Computed values

BaB2C5 [No. 5] was studied in r2SCAN meta-GGA, where its volume equals 13.3 Å³ per atom.
Within PBE+D3(BJ), ordered NbW0.5Mo0.5S4 [No. 8] is found to have a volume of 17.7 Å³ per atom.
carbon (C) [No. 227] (-0.8% (001) biaxial strain) was studied in GGA-PBEsol, where its volume equals 5.5 Å³ per atom. Experiment gives unstrained C (Fd-3m) a volume of 5.67 Å³/atom (303 K, diffraction).
Within r2SCAN meta-GGA, dicobalt nitride (Co2N) [No. 58] is found to have a volume of 9.2 Å³ per atom. Experimentally, it has a volume of 9.52 Å³/atom (diffraction).
Within rSCAN, hexagonal trisodium antimonide [No. 194] (-2% (0001) biaxial strain) is found to have a volume of 28.4 Å³ per atom. In the lab, unstrained Na3Sb (P63/mmc) shows a volume of 29.48 Å³/atom (diffraction).
Within GGA-PBEsol, intermetallic Hf2ReOs [No. 225] is found to have a volume of 16.9 Å³ per atom.
Within r2SCAN meta-GGA, hexagonal vanadium diboride (uniaxial strain ∥ [11-20]: +1.5%) is found to have a volume of 7.8 Å³ per atom. Experimentally, unstrained VB2 (P6/mmm) has a volume of 7.93 Å³/atom (295 K, diffraction).
Within PET-OMAD-S (machine-learned potential), delafossite YCuO2 [R-3m] is found to have a volume of 15.0 Å³ per atom.
stannite CuZn2InS4 [No. 121] was studied in HSE06 hybrid DFT, where its volume equals 20.7 Å³ per atom.
Within r2SCAN meta-GGA, LiPdCuAs [F-43m] is found to have a volume of 13.6 Å³ per atom.
boron subphosphide (B6P) [No. 166] (+1.2% (0001) biaxial strain) was studied in WC, where its volume equals 8.9 Å³ per atom.
rutile MnF2 [P42/mnm] was studied in r2SCAN+rVV10, where its volume equals 12.9 Å³ per atom. Measurements on MnF2 (P42/mnm) find a volume of 13.11 Å³/atom (diffraction).